First-principles data

DFT (PBEsol) predicts that InGaAlN3 (space group P3m1, trigonal) has a min. optical phonon freq. at Γ (imag. as negative) of 92.23 1/cm. r2SCAN meta-GGA gives Cd4SnBi7 (space group P2, monoclinic) a V/N of 33 A^3/atom. DFT (PBE) predicts that EuPd3Si2 (space group P6/mmm, hexagonal) has a max. atomic moment of 6.79 μ_B, a net magnetization of 0.78 T, an absolute DOS spin polarization at E_F of 30 % and an energy of the lowest non-ferromagnetic order relative to the ferromagnetic state of 19 meV per magnetic atom. r2SCAN+rVV10 gives LaCuS2 (001) (space group P2_1/c, monoclinic) a γ_surf of 0.8 J m⁻². r2SCAN meta-GGA predicts that Na2CaHfH8 (space group I-4, tetragonal) has a net magnetization of 0.0 Bohr magnetons per atom. HSE06+D3 gives In2AsP (space group P3m1, trigonal) a calculated direct gap E_g^dir of 0.97 eV, a ρ of 5.35 g cm⁻³ and a signed distance to the hull of all other phases (positive above) of 14 meV atom⁻¹. DFT (PBEsol) gives a slab cut parallel to the (001) plane of tantalum disilicide (TaSi2) (thickness ≈ 8 Å, Ge substituted for the outermost Si) an E_vac − E_F of 4.1 eV. DFT (PBEsol) gives ScPb3Se4 (space group Pm-3m, cubic) a V/N of 27 A^3/atom. r2SCAN+U gives Rb2LiFeF6 (space group P4/mmm) a ρ of 4.08 g cm⁻³ and a signed distance to the hull of all other phases (positive above) of 43 meV atom⁻¹. r2SCAN+rVV10 predicts that caesium magnesium bromide (CsMgBr3) (space group P6_3/mmc, hexagonal) has a ρ of 4.14 g cm⁻³, a signed distance to the hull of all other phases (positive above) of -39 meV atom⁻¹ and an E_coh per atom of 3.32 eV per atom. r2SCAN meta-GGA gives CuAlSi2As4 (space group I-4, tetragonal) a ρ of 4.40 g cm⁻³, a signed distance to the hull of all other phases (positive above) of -5 meV atom⁻¹ and an E_coh per atom of 3.78 eV per atom. PBE+D3(BJ) gives white tin (elemental tin) a density of states N(E) averaged over approximately E_F ± 0.2 eV of 0.473 states/eV per atom, an average band velocity magnitude at E_F of 12.85 10⁵ m/s, a free-carrier plasma energy averaged over all directions of 9.090 eV, an unscreened plasma energy in the basal plane of 9.340 eV, a Drude ħω_p (c-axis component) of 8.568 eV and a direction-averaged ρλ of 8.236 10⁻¹⁶ Ω m². r2SCAN+rVV10 gives sodium bismuth disulfide (NaBiS2) (space group I4_1/amd, tetragonal) a formation energy of -0.9 eV per atom. When K2SiF6 (Fm-3m) is measured, the refractive index is 1.3391 (I1_1 type, at 589 nm). HSE06, of the electrons alone, at long wavelengths gives cubic KSF a refr. index of 1.337 and a double refraction of 0.000. HSE06@PBE predicts that the (10-10) surface of potassium hexafluoroplatinate (K2PtF6) (space group P-3m1, trigonal) (15.3 Å thick film) has a calculated minimum direct band gap of 4.589 eV. Experiment gives PbF2 (Fm-3m) at ambient pressure a volume of 17.38 Å³/atom (diffraction). r2SCAN meta-GGA gives PbF2 (space group Fm-3m) (at 15 GPa) a V/N of 15 A^3/atom.